Calculated properties

crystal  symmetry  theory  result  expt.
MoNbTe4  P-6m2  r²SCAN  photon-energy span of the optically clear window above the lowest-lying plasmon mode 0.12 eV; spectral width of the hyperbolic region 0.03 eV; chroma √(a*² + b*²) 4; L* value 72; CIELAB red–green component -3; b* value 2  -
vacancy-ordered double perovskite ZrCs2Br6  -  DD-r²SCANH  calculated smallest direct gap 5.411 eV  ZrCs2Br6 (Fm-3m): optical gap = 3.76 eV (nanostructure, UV-visible absorption onset)
MnNaRbCl6  P312  r²SCAN+U+rVV10  distance to the convex hull 81 meV atom⁻¹; mass density 2.37 g cm⁻³  -
rhombohedral Bi2GeTe4(0001) grown on cubic PbTiO3(110)  -  r²SCAN+rVV10  work of separation W_sep 0.358 J/m^2; shortest interatomic distance across the interface 3.09 Å; interfacial dipole 0.0160 eV  -